We ran r2SCAN on Rh2CrSb (space group I4/mmm) and found that its mean atomic volume is 15 Å³/atom.
We ran PBE on Cl$_{6}$CsSrY (space group P312) and found that its total magnetic moment per atom is 0.0 μ_B/atom.
When ClHLa$_{2}$Se$_{2}$ (space group Ibam) is calculated with PBE, the ρ is 5.61 g/cc, the decomposition energy ΔE$_{d}$ (compound minus competing phases) is 110 meV per atom and the cohesive energy E$_{c}$ is 4.67 eV atom⁻¹.
We ran HSE06+D3 on WMoS4 (space group P-6m2) and found that its calculated energy gap is 1.2 eV. When WMoS4 (alloy, P63/mmc) is measured, the band gap is 1.4 eV (photoluminescence at ambient conditions).
When L12 ScPt3 (space group Pm-3m) (+4.5% uniaxial strain along [001], other dimensions held) is calculated with PBEsol, the electrical resistivity at 300 K is 20 μΩ cm.
We ran HSE06@PBE on AlGa$_{2}$Sb$_{3}$ (space group C222$_{1}$) and found that its calculated direct gap E$_{g}$,dir is 1.145 eV.
When a two-dimensional structure of manganese bromide (MnBr$_{2}$) is calculated with PBE, the maximum site-projected spin moment is 4.437 μ_B.
We ran r2SCAN+rVV10 on C$_{2}$Te$_{2}$Th$_{2}$Tl (space group C2/m) and found that its modulus of volume elasticity is 57 GPa, its shear elastic modulus is 33 GPa and its Young's modulus of elasticity is 83 GPa.
We ran LDA on Ba (space group Im-3m) (-2.4% uniaxial strain along [111]) and found that its N(E) within ~0.2 eV of E$_{F}$ is 1.217 states/eV per atom, its ⟨v$_{F}$⟩ is 3.958 10⁵ m/s, its direction-averaged ω$_{p}$ is 3.625 eV, its ω$_{p}$ (basal plane) is 3.653 eV, its Drude plasma energy ħω_p along the c axis is 3.569 eV and its direction-averaged ρλ is 19.71 10⁻¹⁶ Ω m².
When gamma-CuTi (space group P4/nmm) is calculated with PET-OMAD-S (machine-learned potential), the mean atomic volume is 14 Å³/atom. Measurements on it find a volume of 14.22 Å³/atom (diffraction).
When Ba$_{2}$CdLi (space group Fm-3m) is calculated with LDA, the formation energy per atom is -0.1 eV atom⁻¹.
When hexagonal lanthanum oxysulfide ((0001) in-plane biaxial strain of +4.5%, no out-of-plane cell relaxation) is calculated with PW91, the m$_{h}$* (harmonic average over directions) is 1.922 m₀.
We ran LDA on cadmium sulphide (CdS) (space group P6$_{3}$mc) (lattice parameters set to CdSe values) and found that its CBM effective mass is 0.09 m₀. As measured, unstrained CdS (wurtzite, P63mc) has an electron mass of 0.21 m_e (300 K).
When ClCsF$_{2}$Pb (space group Amm2) is calculated with PBEsol, the total magnetic moment per atom is 0.0 μ_B/atom.
We ran PET-OMat-S (machine-learned potential) on AlBP2 (space group P-4m2) (-1.5% biaxial strain in the (110) plane) (remark: without LO-TO splitting) and found that its top zone-centre optical mode is 676 cm^-1.
When IrNa$_{4}$O$_{4}$ (space group Pmmm) is calculated with r2SCAN, the ρ is 4.27 g/cc and the cohesive energy E$_{c}$ is 3.75 eV atom⁻¹.
When iron(II) tantalate (FeTa$_{2}$O$_{6}$) (space group R3) is calculated with PBE, the ρ is 7.58 g/cc, the decomposition energy ΔE$_{d}$ (compound minus competing phases) is 76 meV per atom and the cohesive energy E$_{c}$ is 6.81 eV atom⁻¹. In experiments on FeTa2O6 (skogbolite, tetragonal, P42/mnm), the density is 7.8 g/cm³ (specific gravity of mineral).
When CaCo$_{2}$P$_{2}$ (space group I4/mmm) is calculated with PBE, the largest local moment is 0.58 μ_B, the magnetisation μ$_{0M}$ is 0.19 T, the Fermi-level spin polarization magnitude is 27 % and the magnetic energy difference ΔE = E$_{other}$ − E$_{FM}$ (lowest-energy other order) is 3 meV per magnetic atom. Experimentally, it has an ordered moment of 0.32 μB (collapsed tetragonal, powder, for Co, neutron diffraction).
We ran r2SCAN on CaCeBi2O6 (space group Cm) and found that its calculated energy gap is 2.0 eV.
We ran PBE0 on wurtzite cadmium selenide (space group P6$_{3}$mc) (under an applied pressure of 0.5 GPa) and found that its calculated energy gap is 2.1 eV. Experiment gives CdSe (P63mc) a band gap of 1.75 eV (n-type).
We ran PBEsol+D3 on AlCaHSi (space group P3m1) (-2% biaxial strain parallel to (0001)) (remark: doubtful: the gap is so narrow that the bands may be inverted) and found that its m$_{h}$* (harmonic average over directions) is 0.267 m₀.
When cadmium metaborate (CdB$_{2}$O$_{4}$) (space group Aea2) is calculated with r2SCANh, the calculated energy gap is 5.0 eV.
We ran r2SCAN on AgLi (space group P4/nmm) (2:2 superlattice) and found that its mean atomic volume is 17 Å³/atom. In the lab, AgLi (Pm-3m) shows a volume of 15.90 Å³/atom (diffraction).
We ran r2SCAN+rVV10 on Ca2TaNbN4 (space group R-3m) and found that its ρ is 7.11 g/cc, its decomposition energy ΔE$_{d}$ (compound minus competing phases) is 11 meV per atom, its cohesive energy E$_{c}$ is 6.32 eV atom⁻¹ and its electronic density of states at the Fermi level N(E$_{F}$) is 0.36 per eV per atom.
When Cs2TiH6 (space group R32) is calculated with r2SCAN, the ρ is 2.57 g/cc, the decomposition energy ΔE$_{d}$ (compound minus competing phases) is 132 meV per atom and the cohesive energy E$_{c}$ is 2.39 eV atom⁻¹.
We ran r2SCAN on C$_{2}$SiZr (space group R3m) and found that its mean atomic volume is 13 Å³/atom.
We ran HSE06 on KI2Cl (space group P2/m) and found that its calculated energy gap is 2.0 eV.
We ran vdW-DF-cx on Sb$_{2}$SeSn$_{4}$ (space group R-3m) and found that its total magnetic moment per atom is 0.0 μ_B/atom.
We ran HSE06 on Al$_{4}$As$_{5}$Tl (space group I-4) and found that its calculated energy gap is 2.0 eV.
When Mo$_{4}$N$_{6}$WZr (space group P3m1) is calculated with PET-MAD-S 1.6 (machine-learned potential), the mean atomic volume is 10 Å³/atom.
We ran r2SCAN on Br$_{6}$Cl$_{2}$Li$_{6}$Pd (space group Fm-3m) and found that its ρ is 3.70 g/cc, its decomposition energy ΔE$_{d}$ (compound minus competing phases) is 31 meV per atom and its cohesive energy E$_{c}$ is 3.15 eV atom⁻¹.
We ran PBEsol on CaIn$_{4}$Mg$_{3}$ (space group P4/mmm) and found that its ρ is 5.07 g/cc and its electronic density of states at the Fermi level N(E$_{F}$) is 0.42 per eV per atom.